DFT results

According to DFT-r2SCAN, AuGaZn (space group No. 216) has a N(E_F) with SOC of 0.33 per eV per atom. At the DFT-r2SCAN level, N on O's site next to interstitial Li in alpha-quartz SiO2 (space group P3221) (remark: the host may rearrange around N_O–Li_i(-2); some electrons of N_O–Li_i(-2) may be the host's own) shows a metastable ε(−1/−2) − E_v of 6.22 eV. According to DFT-r2SCAN, AuCoIn2Ni2 (space group No. 115) (remark: not the ground state) has an average volume per atom of 15.8 Å3/atom. At the DFT-r2SCAN level, Cd3MgO4 (space group No. 65) shows a Mg a-axis RMS displacement at 298 K of 0.085 Å, an rms displacement u_rms of Mg along [010] at T = 298 K of 0.079 Å, a square root of the c-axis mean-square displacement (MSD) of Mg at 298 K of 0.088 Å, a Cd a-axis RMS displacement at 298 K of 0.074 Å, an rms displacement u_rms of Cd along [010] at T = 298 K of 0.074 Å and a square root of the c-axis mean-square displacement (MSD) of Cd at 298 K of 0.074 Å. According to DFT (LDA), HfLaO6P (space group No. 149) (on the lattice of LaHfSbO6) has a theoretical E_g (direct) of 2.612 eV. According to DFT-r2SCAN, BaIrLa2O8 (space group No. 10) has an electron effective mass m_e* along the b direction of 7.5 m0, an electron effective mass m* along a direction tilted 3° from the reciprocal axis a* of 12 m0 and a m_e* at 3° from c of 23 m0. At the DFT-HSE06 level, Cl on O's site in Sr3WO6 (space group R-3) (site 18f at 0.03 0.18 0.41) (remark: further charges may be stable) shows an ε(+1/0) − E_v of 4.03 eV and an E_c − ε(+1/0) of 0.71 eV. According to r2SCAN+rVV10, Bi5Er8Pb3Te24 (space group No. 8) has an average volume per atom of 33.9 Å3/atom. At the DFT-HSE06 level, a niobium-for-hafnium substitution adjacent to a sulfur-for-oxygen substitution in monoclinic HfO2 (space group No. 14) (remark: a level of Nb_Hf–S_O may be missing) shows an ε(0/−1) − E_v of 4.27 eV and an E_c − ε(0/−1) of 1.41 eV. According to DFT-HSE06, AlNbO4 (space group No. 119) (started as Imm2) has a theoretical E_g (direct) of 3.246 eV and an energy relative to the I-4m2 phase of 0.00 meV per atom. According to DFT-PBEsol, AgCl6RbSn (space group No. 149) has a lowest zone-center optical phonon frequency (negative if imaginary) of 19.85 cm⁻¹, a ⟨ε_∞⟩ of 2.898 and a n_∞ (orientational average) of 1.702. At the r2SCAN+rVV10 level, Ag2CsNaSe2 (space group No. 164) shows a theoretical energy gap of 0.65 eV. At the r2SCAN+U level, orthorhombic perovskite F3FeNa shows a Na a-axis RMS displacement at 298 K of 0.119 Å, an rms displacement u_rms of Na along [010] at T = 298 K of 0.152 Å, a square root of the c-axis mean-square displacement (MSD) of Na at 298 K of 0.129 Å, a Fe a-axis RMS displacement at 298 K of 0.085 Å, an rms displacement u_rms of Fe along [010] at T = 298 K of 0.092 Å and a square root of the c-axis mean-square displacement (MSD) of Fe at 298 K of 0.090 Å. At the r2SCAN+rVV10 level, R-3m Bi2Se3(0001) on F-43m ZnSe(111)A shows a work of separation per unit area of 0.373 J m-2, a minimum atom–atom distance between film and substrate of 2.87 Å and an interface dipole Δ of -0.473 eV. At the r2SCAN with HSE06's shift level, amorphous Ta-Ti-Nb-O (cation ratio Ta:Ti:Nb = 56:36:8) (remark: a learned potential made the glass) shows a theoretical Tauc gap energy E_T of 4.267 eV and a refractive index at 633 nm of 2.211. At the DFT-r2SCAN level, CRu7 (space group No. 156) shows a density ρ of 11.91 g/cc, an energy relative to competing phases of 57 meV per atom, an atomisation energy per atom of 6.40 eV per atom and a N(E_F) of 0.68 per eV per atom. According to DFT-r2SCAN, the (10-11) AgCsFNO3 surface (space group No. 187) has a surface energy σ of 0.25 J m-2. At the DFT-r2SCAN level, Ag2La2O2SeTe (space group No. 99) shows a V_zz(Ag) of -1.71 ×10²¹ V/m², an Ag-site field-gradient asymmetry parameter of 0.41, a V_zz(O) of -0.35 ×10²¹ V/m², an O-site field-gradient asymmetry parameter of 0.11, an O quadrupolar coupling magnitude of 0.216 MHz and a frequency of the uppermost O NQR line of 0.065 MHz. According to HISS, thiourea (CH4N2S) phase VI (at 3 GPa) has a theoretical energy gap of 4.59 eV. At the DFT-r2SCAN level, Bi2ClErO4 (space group No. 123) shows an effective hole mass parallel to the ab plane of 0.96 m0 and a c-axis hole effective mass of 1.3 m0. According to DFT-HSE06, the (100) surface of LaOBr (space group P4/nmm) (12.3 Å film) has a theoretical energy gap of 5.00 eV. In experiments on bulk LaOBr (P4/nmm), the band gap is 5.35 eV (powder, diffuse reflectance). At the HSE06+D3 level, GaInSSe (space group No. 160) (-1.6% biaxial strain in the (0001) plane) shows an average volume per atom of 25.2 Å3/atom. At the PBEsol+U level, SrIrO4 (space group C2/c) shows an optical permittivity ε_opt of 9.21, an ionic dielectric constant of 7.67, an index of refraction of 3.03, a n_max − n_min of 1.216, a sub-bandgap reflectance of 0.254 and an optical polarizability of 15.6 Å³ per formula unit. According to r2SCAN+rVV10, the (102) KMg2PSb surface (space group No. 129) has a surface energy σ of 0.56 J m-2.